DFT results

[MACE-MPA-0 (machine-learned potential)] orthorhombic PtSi [Pnma], -1% uniaxial strain along [001]: mean atomic volume = 15.1 A^3/atom [experiment: unstrained PtSi (Pnma): volume = 14.79 Å³/atom (diffraction)]
[r2SCAN] Au4GaSn2Sb [P2/m]: Au–Ga nearest-neighbor distance = 2.71 angstrom, Au–Sn nearest-neighbor distance = 2.80 angstrom, Au–Sb nearest-neighbor distance = 2.81 angstrom
[r2SCAN] Ni4Sc3Ge4 [Immm]: mean imaginary relative permittivity ε″ due to interband transitions in the 800–2500 nm range = 23.4, mean absorption cross section per unit volume of a small sphere in water at wavelengths from 700 to 1350 nm = 4.4 μm² per μm³, mean absorption cross section per unit volume of a small sphere in water at wavelengths from 400 to 700 nm = 13.7 μm² per μm³
[r2SCAN] Ir4YLaSi4 [P4/mmm] (remark: metallic, and in good metals electrons carry most of the heat): Pugh's ratio B/G = 1.52, speed of longitudinal sound waves = 5.39 km/s, transverse sound velocity = 3.19 km/s, mean acoustic wave velocity = 3.53 km/s, θD = 409 K, lower limit of lattice thermal conductivity = 0.99 W/(m K)
[r2SCAN] SnCs2F4 [Cmcm]: hull distance = 12 meV/atom, atomization energy per atom = 3.91 eV/atom, crystal density = 4.20 g/cc, E_form (SOC) = -2.743 eV/atom
[r2SCAN] ScTl2RbF6 [P21/c]: hull distance = 12 meV/atom, atomization energy per atom = 4.51 eV/atom, crystal density = 5.61 g/cc, E_form (SOC) = -3.052 eV/atom
[r2SCAN, from the Fermi surface] Ca2NiS [Cmcm]: average plasma frequency = 2.12 eV
[MS2] Ga3Al2BAs6 [P3m1], +1.6% biaxial strain in the (0001) plane, other dimensions held: E(ε) − E(0) = 6.312 meV/atom, average in-plane normal stress (+ tensile, − compressive) = 2.904 GPa
[r2SCAN+U] FeTlCs2F6 [Fm-3m]: antiferromagnetic-to-paramagnetic transition temperature = 7.7 K, magnetic transition temperature from mean-field theory (MFT) = 11 K, Weiss temperature = -17 K, magnon bandwidth = 1.4 meV
[r2SCAN+U+rVV10] FeSbO2Cl [P1]: m* of holes at 17° from the c-axis = 2.7 mₑ, hole effective mass mh* at 14° from the b* axis = 5.8 mₑ, effective mass of holes at 22° to the bc-plane normal = 8.9 mₑ
[PET-OMAD-S (machine-learned potential)] CrB-type SrSi [Cmcm]: compression modulus = 43 GPa
[PBEsol] Mg7Ca [P-6m2]: crystal density = 1.779 g/cc, mean nearest-neighbor separation = 3.215 angstrom, a = 6.590 angstrom, cell length c = 5.216 angstrom, average distance from Mg to its 12 nearest neighbors = 3.260 angstrom, average distance from Ca to its 12 nearest neighbors = 3.278 angstrom
[r2SCAN+rVV10] C14H26N4 [P-1]: second-order elastic constant C44 = 5.4 GPa, second-order elastic constant C55 = 5.7 GPa, second-order elastic constant C66 = 5.3 GPa, second-order elastic constant C14 = -2.0 GPa, second-order elastic constant C15 = -0.4 GPa, second-order elastic constant C16 = 0.4 GPa
[r2SCAN+rVV10] TaMoS4 [Cm]: CB effective mass mn* within the layers = 0.68 mₑ, density-of-states mass of conduction electrons = 3.7 mₑ, effective density of states at the conduction band edge at room temperature = 1.8e+20 per cm³, splitting between the lowest CB and the next like-spin CB = 1.73 eV, effective hole mass = 1.1 mₑ, in-plane effective mass of holes = 0.72 mₑ
[r2SCAN] Pd2Mo [I4/mmm], neutral Pd monovacancy (VPd), 27-site supercell: average nearest-neighbor outward relaxation at the defect site = -0.025 angstrom, maximum host-atom displacement = 0.079 angstrom
[PBEsol] AgAu3 [I4/mmm]: elastic-constant Debye temperature TD = 175.4 K
[Boltzmann equation in PET-OMat, on a structure that the potential relaxed and DFT didn't] MnPt3O6 [Cmmm], temperature: 300: average phonon thermal conductivity at room temperature from Boltzmann transport with an ML potential = 31.48 W/(m K), lattice thermal conductivity (LTC) along the highest-LTC direction, MLFF-based BTE, 300 K = 40.39 W/(m K), smallest eigenvalue of κ_lat (ML potential, phonon BTE, T = 300 K) = 22.70 W/(m K), κL anisotropy (max/min) at room temperature from the phonon BTE with an ML potential = 1.78, MLIP-BTE average κ_lat at room temperature with no isotope scattering = 31.74 W/(m K), average phonon broadening relative to mode frequency at room temperature from the BTE with a machine-learning force field = 0.70 %
[r2SCAN] Bi6Al5IrTe6O36 [P321]: mean atomic volume = 12.6 A^3/atom
[r2SCAN+rVV10] orthorhombic TlF3(101) with a cubic PtAl(110) overlayer (remark: this method failed a lab check: work of separation): W_sep = 3.29 J/m^2
[r2SCAN] GaFe2Ti3 [P4/mmm] (remark: metallic, and in good metals electrons carry most of the heat): Pugh's ratio B/G = 1.70, speed of longitudinal sound waves = 6.00 km/s, transverse sound velocity = 3.45 km/s, mean acoustic wave velocity = 3.83 km/s, θD = 471 K, lower limit of lattice thermal conductivity = 1.2 W/(m K)
[HSE06] corundum (aluminum(III) oxide), N replacing O next to N replacing O (NO–NO) (remark: the host may rearrange around N_O–N_O(+3)): defect magnetic moment μ in the q = +3 state = 1 Bohr magnetons
[r2SCAN] CuIr8Y3 [R3m]: Y 4d orbital occupancy per atom = 2.1, mean energy of the filled yttrium 4d states measured from the Fermi level = -2.98 eV, Ir 5d orbital occupancy per atom = 8.0, mean energy of the filled iridium 5d states measured from the Fermi level = -3.01 eV, Cu 3d orbital occupancy per atom = 9.8, mean energy of the filled copper 3d states measured from the Fermi level = -2.27 eV
[r2SCAN] B-diniobium pentoxide, T = 300 K: frequency at which the normalised accumulated lattice thermal conductivity reaches 50% = 73 cm^-1, frequency at which the normalised accumulated lattice thermal conductivity reaches 90% = 259 cm^-1
[r2SCAN+rVV10] C11H8IN3O [P-1]: modulus of rigidity (G) = 5.0 GPa, E-modulus = 13.3 GPa, Poisson's ratio ν = 0.34, crystal density = 2.10 g/cc, K = 12.7 GPa, universal elastic anisotropy index = 8.8
[r2SCAN] GaNi6As [P4/mmm]: spectral reflectance R(λ) at 450 nm = 59 %, spectral reflectance R(λ) at 550 nm = 67 %, spectral reflectance R(λ) at 633 nm = 71 %, spectral reflectance R(λ) at 650 nm = 72 %
[BEEF-vdW] CrPt4Au3 [I4/mmm] (remark: doubtful: it includes the strain energy of another functional's geometry): heat of formation = 0.02 eV/atom
[r2SCAN] RuVTa [I4mm] (remark: metallic, and in good metals electrons carry most of the heat): Pugh's ratio B/G = 2.31, speed of longitudinal sound waves = 5.54 km/s, transverse sound velocity = 2.90 km/s, mean acoustic wave velocity = 3.25 km/s, θD = 393 K, lower limit of lattice thermal conductivity = 1.0 W/(m K)
[r2SCAN+rVV10 shifted to the HSE06 gap] K2SrNpBr8 [P2/m]: long-wavelength limit of the optical refractive index n∞ = 1.75, optical permittivity ε_opt = 3.06, real part of the complex refractive index at 589 nm = 1.81, long-wavelength Δn = 0.044, birefringence Δn at 589 nm = 0.039, direct optical absorption onset E_onset at 1 μm⁻¹ = 2.43 eV
[r2SCAN+rVV10 shifted to the HSE06 gap] Pa(PO4)F2 [Pmmn]: refractive index na at 589 nm = 1.63, refractive index n along [010] at λ = 589 nm = 1.63, refractive index for 589 nm light polarised parallel to the c-axis = 1.62
[r2SCAN] ZnLa3N3 [P4/mmm]: DOS within ~0.2 eV of EF = 0.381 states/eV per atom
[r2SCAN + SOC] KTaP2O6(P2O7) [P212121]: spin-splitting energy ΔE (VB) = 2 meV, spin-splitting energy ΔE (CB) = 40 meV, CB spin-splitting coefficient α = 0.22 eV Å
[r2SCAN] Cu15Si4 [I-43d], T = 300 K: upper cut-off frequency enclosing 50% of the integrated spectral thermal conductivity κ(ω) for 100 nm grains = 55 cm^-1, upper cut-off frequency enclosing 90% of the integrated spectral thermal conductivity κ(ω) for 100 nm grains = 126 cm^-1